Calculated properties

r2SCAN+rVV10 predicts that MgV₂O₂F₈ in No. 12 (at 300 K) has a frequency below which heat is carried (50%) of 58 cm-1 and a frequency below which heat is carried (90%) of 322 cm-1.

DFT (LDA) predicts that SrNiAgSi in No. 160 (remark: doubtful: it includes the strain energy of another functional's geometry) has an energy of formation of -0.32 eV per atom.

r2SCAN+rVV10 predicts that hexagonal Ru(0001) with a Mn5Si3-type Y₅Si₃(0001) overlayer has a work of separation of 3.65 J/m², a shortest distance across of 2.33 Å and a contact potential of -1.73 eV.

DFT-r2SCAN predicts that Ga₂SiS in No. 122 has a density of 3.85 g/cm³, an energy above competing phases of 51 meV/atom and a cohesive energy of 3.66 eV/atom.

DFT-r2SCAN gives Sc₃Ti₂Zn₃ in No. 71 (remark: With all its spins parallel, the crystal lies 8.0 meV per spin above this order in r2SCAN, which is far less than in the model. So its spins don't follow the model, and none of these values can be relied on) a mean spins with what they induce (Ti) of 0.64 μB.

Experimentally, unstrained Y2Ge2O7 (P41212) has a volume of 13.02 Å³/atom (diffraction). PBEsol+SOC predicts that Y₂Ge₂O₇ (yttrium pyrogermanate) in No. 12 (-1% biaxial strain in the (001) plane) has a volume of 13.9 Å³ per atom.

DFT-r2SCAN predicts that Sc2CrB6 in Pbam has a mean interband ε2 from 800 to 2500 nm of 24.

DFT-r2SCAN predicts that ScNbNi₂Sn₂ in No. 160 has an electronic permittivity by r2SCAN of 20.78.

Experiment gives Mo2S3Se (alloy, P63/mmc) an optical gap of 1.79 eV (1 layer, photoluminescence). r2SCAN+D3(BJ) gives Mo₂S₃Se in No. 1 a theoretical band gap of 0.95 eV.

DFT-PBEsol predicts that the Hf₂Ti₅ (11-20) surface in No. 166 has a surface energy of 2.08 J/m².

rev-vdW-DF2 predicts that Pb₃BiAuS₅ in No. 8 has a volume of 26.2 Å³ per atom.

DFT-HSE06 predicts that a nearest-neighbor Fᵢ–Se_{Si} pair in diamond cubic silicon has a transition level above valence band (+1/0) of 1.08 eV and a transition level below conduction band (+1/0) of 0.06 eV.

r2SCAN+SOC gives FeCoP in No. 189 an orbital moments (spins along c, Co) of -0.007 μB and an orbital moments (spins along a, Co) of 0.001 μB.

DFT-r2SCAN predicts that Rb3Sn2(SO4)2Cl3 in C2/m has a nearest neighbours (S–O) of 1.46 Å, a nearest neighbours (Sn–O) of 2.23 Å, a nearest neighbours (Sn–Cl) of 2.52 Å and a nearest neighbours (Rb–O) of 2.89 Å.

SevenNet-l3i5 (machine-learned potential) gives NiGe (nickel germanide) in No. 129 (remark: without LO-TO splitting) a top optical phonon of 300 cm⁻¹.

DFT-HSE06 gives TiNbMo₄ in No. 216 a density of states within about 0.2 eV of the Fermi level of 0.475 states/eV per atom, a shear modulus (Hill average) of 75.58 GPa, a Young's modulus (Hill average) of 204.6 GPa, an elastic constant C11 of 312.1 GPa, an elastic constant C12 of 192.6 GPa and an elastic constant C44 of 88.42 GPa.